Simulation summary

Calculations on the Si₂Sn(100) surface (I4₁/amd) (H-capped slab of thickness 8.2 Å) with HSEsol yield a theoretical min. direct gap of 1.318 eV.
With GGA-PBE, we obtain for rock salt FNa (at p = 1.5 GPa) a theoretical min. direct gap of 6.469 eV. As measured, FNa (Fm-3m) at ambient pressure has a band gap of 11.5 eV (approximate value).
With GGA-PBE, we obtain for ClKO₃ phase II a theoretical min. direct gap of 5.189 eV. In experiments on ClKO3 (P21/m), the band gap is 8.0 eV (reflection and photoemission yield spectra).
Calculations on AlLuTa2O8 (P2) with HSE06 yield a theoretical min. direct gap of 5.497 eV.
With HSE06@PBE, we obtain for Ge₂O₈SiSn (C2/m) (uniaxial strain ∥ [001]: +1%) a theoretical min. direct gap of 3.698 eV.
Calculations on cubic CsK₂Sb (at p = 6 GPa) with HSE06 yield a theoretical min. direct gap of 1.922 eV. In the lab, CsK2Sb (cubic, AlCu2Mn type, Fm-3m) shows a band gap of 1.0 eV (p-type).
With WC, we obtain for Cd₄HgMg₃Se₈ (Pm) (+1% biaxial strain parallel to (010)) a theoretical min. direct gap of 0.697 eV.
With WC, we obtain for diamond (C) (at p = 12 GPa) a theoretical min. direct gap of 5.713 eV. As measured, C (diamond, Fd-3m) at ambient pressure has a smallest direct gap of 7.4 eV (single crystal, 300 K, type IIa, optical).
Calculations on KI (Fm-3m) with r²SCAN+rVV10 yield a theoretical min. direct gap of 4.566 eV. Experiment gives it a band gap of 6.2 eV (rocksalt).
With GGA-PBEsol, we obtain for F₂HNa (R-3m) (at p = 4 GPa) a theoretical min. direct gap of 7.467 eV.
With rSCAN, we obtain for tetragonal BaO₃Ti (P4mm) a theoretical min. direct gap of 2.734 eV. In the lab, BaO3Ti (P4mm) shows a smallest direct gap of 3.13 eV (tetragonal, single crystal, 298 K, from k^2 extrapolation, optical absorption edge).
With GGA-PBE, we obtain for T2-MgAl2C2 (P-3m1) (+2% uniaxial strain along [11-20], other dimensions held) a theoretical min. direct gap of 2.801 eV.
Calculations on stishovite (O₂Si) (P4₂/mnm) (at p = 4 GPa) with LDA yield a theoretical min. direct gap of 5.880 eV. Experimentally, O2Si (P42/mnm) at ambient pressure has an optical gap of 8.75 eV (single crystal, 290 K, optical absorption threshold).
With HSE06@PBE, we obtain for LaRbS₂ (R-3m) (+2% equibiaxial strain in (0001), other strain components zero) a theoretical min. direct gap of 3.919 eV.
With HSE06, we obtain for GaN₂Sc (R-3m) (-1% biaxial strain parallel to (0001)) a theoretical min. direct gap of 4.227 eV.
Calculations on O₄SnZr (Pc) with HSE06 yield a theoretical min. direct gap of 4.856 eV.
Calculations on GeO₄Si (P2₁/c) with HSE06@PBE yield a theoretical min. direct gap of 4.958 eV.
With GGA-PBEsol, we obtain for CsPS₄Zn (I-4) a theoretical min. direct gap of 2.674 eV.
Calculations on NbO₄Sb (P2₁/c) (relaxed from P21/c) with HSE06@PBE yield a theoretical min. direct gap of 3.711 eV. Experiment gives NbO4Sb (Pna21) a band gap of 3.1 eV (powder).
With HSE06@PBE, we obtain for O₃PbZr (Amm2) (+3% biaxial strain parallel to (100)) a theoretical min. direct gap of 4.030 eV.
With HSE06@PBE, we obtain for O₄SiZr (I4₁/amd) a theoretical min. direct gap of 7.222 eV.
With PBE+U, we obtain for O₆Sr₂TiZr (P4/mmm) a theoretical min. direct gap of 2.671 eV.
With B3LYP, we obtain for half-Heusler LiMgP a theoretical min. direct gap of 3.857 eV.
With HSE03, we obtain for wurtzite SZn (from an initial WZ structure) a theoretical min. direct gap of 3.312 eV. In experiments on it, the band gap is 3.91 eV (2H, 2 K, gap at Gamma).